Computed values

- monoclinic Al₃CuCa₃ (C2/m, monoclinic): DFT (r2SCAN) enthalpy of formation -0.25 eV atom⁻¹
- orthorhombic MnW₂VB₄ (Pmm2, orthorhombic): DFT (r2SCAN) abs(m_spin) on Mn (SOC) 2.56 μ_B, spin contribution to the total magnetic moment with SOC 2.67 μB per formula unit
- AgAuF5 (P-1): hybrid DFT (HSE06) max. abs. magnetic moment per Ag atom (within atomic spheres) 0.56 μ_B
- Y2AuS (Cmcm): DFT (r2SCAN) CIE L* 77, colour parameter a* -1, b* (CIELAB color) 23, CIELAB chroma 23
- Ge4Te3S (P2/c), (021) surface: r2SCAN+rVV10 surface energy 0.35 J/m²
- ScCo2Ga (Cmcm), on the lattice of ScPt2Ga: hybrid DFT (HSE06) net spin moment 0.68 μB/atom [expt.: unstrained ScCo2Ga (Fm-3m): saturation moment per atom = 0.125 μB (at 4.2 or 5 K)]
- 12R-CrNaCs₂F₆: r2SCAN+U spontaneous magnetization 0.21 T
- Zn3Al2Se6 (R3): strained cells' levels (r2SCAN, without spin-orbit coupling) hole deformation potential 1.2 eV
- β-V2O5 (P21/m): r2SCAN+U+rVV10 volume per atom 11.1 Å³/atom [expt.: V2O5 (Pmmn): volume = 12.65 Å³/atom (diffraction)]
- tetragonal Pd₅GeSi (P4/mmm, tetragonal): DFT (r2SCAN) Pd 4d partial density of states at the Fermi level per eV per Pd atom 0.086, Ge 4s partial density of states at the Fermi level per eV per Ge atom 0.042, Ge 4p partial density of states at the Fermi level per eV per Ge atom 0.24, Si 3p partial density of states at the Fermi level per eV per Si atom 0.18
- orthorhombic CrGaSe₃ (Cmc2₁, orthorhombic), T = 600 K: r2SCAN+rVV10 frequency at which the normalised accumulated lattice thermal conductivity for 100 nm crystallites reaches 50% 63 1/cm, frequency at which the normalised accumulated lattice thermal conductivity for 100 nm crystallites reaches 90% 111 1/cm
- tetragonal rutile tin dioxide, aluminum dopant on a tin site paired with a zinc dopant on a tin site: hybrid DFT (HSE06) (remark: the host may rearrange around Al_Sn–Zn_Sn(-1)) (-/2-) level relative to the valence band maximum 1.71 eV, (-/2-) level's depth below the conduction band minimum 1.13 eV